Task: estimate the r2SCAN+rVV10 result for triclinic C10H5F3N4S (space group P-1).
Answer: enthalpy of formation -0.23 eV atom⁻¹

Q: What does r²SCAN give for stannite-type Cu2CoSiS4?
A: The enthalpy of formation is -0.56 eV atom⁻¹.

Q: What does r2SCAN+U give for cubic Gd2V2O7 (space group Fd-3m)?
A: The enthalpy of formation is -3.14 eV atom⁻¹.

Task: estimate the r²SCAN result for monoclinic Rb2K3OsO6 (space group C2/m).
Answer: enthalpy of formation -1.51 eV atom⁻¹

Q: What does r²SCAN give for HgMg3S3Se (space group R3m)?
A: The enthalpy of formation is -1.26 eV atom⁻¹.

Task: estimate the r2SCAN+U+rVV10 result for Na3MnIn3Br8 (space group R-3m).
Answer: enthalpy of formation -1.22 eV atom⁻¹

Task: estimate the r²SCAN result for Pd5Sn2 (space group Cccm).
Answer: enthalpy of formation -0.47 eV atom⁻¹

Q: What does r²SCAN give for Sc2NiP (space group P21/m)?
A: The enthalpy of formation is -1.06 eV atom⁻¹.

Task: estimate the mBEEF result for CaLa4Y (space group P4/mmm) (remark: doubtful: it includes the strain energy of another functional's geometry).
Answer: enthalpy of formation 0.02 eV atom⁻¹

Q: What does r²SCAN give for tetragonal Zr4PdGa (space group P4/mcc)?
A: The enthalpy of formation is -0.49 eV atom⁻¹.

Task: estimate the r²SCAN result for tetragonal La2Pt3Al4Sn (space group P-4m2).
Answer: enthalpy of formation -1.04 eV atom⁻¹

Q: What does LDA give for trigonal Al3Ga3P4As2 (space group P3m1)?
A: The enthalpy of formation is -0.46 eV atom⁻¹.

Q: What does r²SCAN give for rhombohedral NaLaSe2 (space group R-3m)?
A: The enthalpy of formation is -2.03 eV atom⁻¹.

Q: What does r²SCAN give for tetragonal V2Ir2Pd (space group P4/mbm)?
A: The enthalpy of formation is -0.41 eV atom⁻¹.

Task: estimate the BLYP result for Si2BGe (space group C2/m) (remark: doubtful: a label or description may not fit the structure that was computed).
Answer: enthalpy of formation 0.90 eV atom⁻¹

Q: What does HSE give for V2H (space group I41/amd)?
A: The enthalpy of formation is -0.24 eV atom⁻¹.

Task: estimate the r²SCAN result for TiCrMn (space group I4mm).
Answer: enthalpy of formation 0.07 eV atom⁻¹

Q: What does r2SCAN+rVV10 give for CsRbNaCl3 (space group P21/m)?
A: The enthalpy of formation is -2.22 eV atom⁻¹.

Task: estimate the r²SCAN result for Na6TeO6 (space group R-3).
Answer: enthalpy of formation -1.65 eV atom⁻¹

Q: What does HSE06, corrected for spin-orbit coupling give for Bi12GeO20 (space group I23)?
A: The enthalpy of formation is -1.03 eV atom⁻¹.

Q: What does r²SCAN give for orthorhombic NaMn3CrSe5 (space group Ama2)?
A: The enthalpy of formation is -0.95 eV atom⁻¹.

Task: estimate the SCAN result for rhombohedral Ta2MoWC3 (space group R3m) (remark: doubtful: it includes the strain energy of another functional's geometry).
Answer: enthalpy of formation -0.18 eV atom⁻¹

Task: estimate the r2SCAN+U result for monoclinic VO2 (space group C2/m).
Answer: enthalpy of formation -2.39 eV atom⁻¹
In experiments on VO2 (P21/c), the formation enthalpy is -172 kcal/mol (298 K).

Q: What does r²SCAN give for urea (CH4ON2) (space group P-421m)?
A: The enthalpy of formation is -0.55 eV atom⁻¹.
When it is measured, the formation enthalpy is -333.4 kJ/mol (298.15 K, oxygen-bomb combustion calorimetry).